Calculated properties

Within r2SCAN with HSE06 band edges, Nb replacing Hf (Nb_{Hf}) in Hf2N2S (#71) is found to have an unpaired electron number in the q = +1 state of 0.00, an unpaired electron number in the q = 0 state of 1, an unpaired electron number in the q = -1 state of 2 and an unpaired electron number in the q = -3 state of 0.00.
Rb6MnS4 (#186) was studied in r2SCAN+rVV10 shifted to the HSE06 gap, where its n_⊥c (λ = 589 nm) equals 1.99 and its real part of the refractive index for E ∥ c at 589 nm equals 1.97.
SrZnSn (P-6m2) was studied in MACE-MPA-0 (machine-learned potential), where its cell volume per atom equals 29 Å³/atom.
Within DFT (r2SCAN), Zn2SnS4 (I-42m) is found to have a maximum squared thickness-shear coupling factor of 1.1 %, a highest transverse thin-film piezoelectric coefficient e_31,f of 0.22 C/m² and a highest piezoelectric harvester figure of merit of 0.59 GPa.
Within r2SCAN+rVV10, Ba2HfTe2S2 (#139) (T = 600 K) is found to have a median heat-carrier speed in the least thermally conductive direction of 1.6 km s⁻¹ and a median phonon lifetime (heat-carrying modes, minimum-κ direction) of 11 ps.
Within DFT (r2SCAN), Mg4IrPdGe2 (#187) is found to have a reflectance at a wavelength of 450 nm of 47 %, a reflectance at a wavelength of 550 nm of 50 %, a reflectance at a wavelength of 633 nm of 54 % and a reflectance at a wavelength of 650 nm of 53 %.
La3MgC4 (C2/m) was studied in DFT (r2SCAN), where its ⟨V_Bader⟩(La) equals 23.0 Å^3, its ⟨V_Bader⟩(Mg) equals 11.5 Å^3 and its ⟨V_Bader⟩(C) equals 15.7 Å^3.
Cu replacing Mg (Cu_{Mg}) in chalcopyrite MgSiP2 (1 of 16 replaced) was studied in HSE03, where its calculated widest gap in the density of states around E_F equals 1.074 eV, its M_tot per cell equals 1 μ_B and its max. atomic spin moment m_s equals 0.266 μ_B. In experiments on undoped MgSiP2 (chalcopyrite, I-42d), the band gap is 2.34 eV (UV-vis-NIR transmittance).
Within r2SCAN+rVV10 with HSE06 band edges, Sb vacancy in Ga2SbSe4 (P4/nnc) is found to have an unpaired electron number in the q = -1 state of 0.00, an unpaired electron number in the q = -2 state of 1 and an unpaired electron number in the q = -3 state of 0.00.
Within DFT-PBEsol, Ru5Ni3 (Cmmm) is found to have a ΔE_f of 0.2 eV atom⁻¹.
MnCoFe2 (P4/mmm) (3 + 3 superlattice) was studied in DFT (r2SCAN), where its magnetization M equals 2.1 μB per atom.
ZnTi4N3(10-10) surface (#194) was studied in DFT (r2SCAN), where its adsorption energy E_ads of F at the r2SCAN level equals -2.711 eV.
Sr2MnPaO6 (#139) was studied in r2SCAN+U, where its per-atom electron population of the occupied Mn(3d) states equals 4.9, its Mn 3d-band center vs. VBM (occupied states) equals -4.08 eV, its per-atom electron population of the occupied Pa(6d) states equals 1.8, its Pa 6d-band center vs. VBM (occupied states) equals -4.63 eV, its per-atom electron population of the occupied Pa(5f) states equals 1.6 and its Pa 5f-band center vs. VBM (occupied states) equals -3.35 eV.
Within DFT (r2SCAN), BaPtAl4 (Pmma) is found to have a ⟨V_Bader⟩(Ba) of 28.3 Å^3, a ⟨V_Bader⟩(Pt) of 40.1 Å^3 and a ⟨V_Bader⟩(Al) of 15.8 Å^3.
MgAu2Al (#225) was studied in revTPSS, where its cell volume per atom equals 17 Å³/atom.
a hexagonal Mg(10-11)/cubic VN(100) junction was studied in r2SCAN+rVV10, where its ideal work of separation (W_sep) equals 1.51 J/m^2, its shortest interfacial contact distance equals 2.11 Å and its ΔΦ (Mg relative to VN) equals 0.0765 eV.
Zn2SiO4 (#121) was studied in AM05+U, where its static dielectric constant ε_0 equals 6. Experiment gives Zn2SiO4 (willemite, R-3) a static permittivity of 6.5 (ceramic, microwave frequency, up to 97% dense, sintered at 1340 C).
Within hybrid DFT (HSE06), CaMgMn2O4 (Cmmm) is found to have a calculated band-gap energy of 3.7 eV.
Within DFT (r2SCAN), Nb2Pd4Pt (#12) is found to have a reflectance at a wavelength of 450 nm of 59 %, a reflectance at a wavelength of 550 nm of 55 %, a reflectance at a wavelength of 633 nm of 54 % and a reflectance at a wavelength of 650 nm of 55 %.
Pt5SnSi (#123) was studied in DFT (r2SCAN), where its imaginary part of the interband dielectric function at 3 eV equals 17 and its imaginary part of the interband dielectric function at 5 eV equals 7.2.
A neutral vacant N site (Va_{N}) (site 3 of 3) in Nb4VC2N3 (#38) (50-atom supercell) was studied in DFT (r2SCAN), where its density of states within about 0.4 eV of the Fermi energy equals 0.475 states/eV per atom.
YSc2Zn (#62) (gap: HSE06, wavelength: 365, period: 100, width: 30, height: 150) was studied in Meep, on r2SCAN, where its WGP extinction ratio at 365 nm equals 19.5 dB and its wire grid polarizer transmission (365 nm) equals 63 %.
A neutral vacant Ge site (Va_{Ge}) in Mn5Ge3 (#193) (Ge-rich) was studied in DFT (r2SCAN), where its E_f equals 2.1 eV.
Within r2SCAN+rVV10, RuSiON5H12F7 (#7) is found to have a ⟨q_Bader⟩(Ru) of 1.65 e, a ⟨q_Bader⟩(Si) of 3.41 e, a ⟨q_Bader⟩(O) of -0.37 e, a ⟨q_Bader⟩(N) of -0.88 e, a ⟨q_Bader⟩(H) of 0.47 e and a ⟨q_Bader⟩(F) of -0.84 e.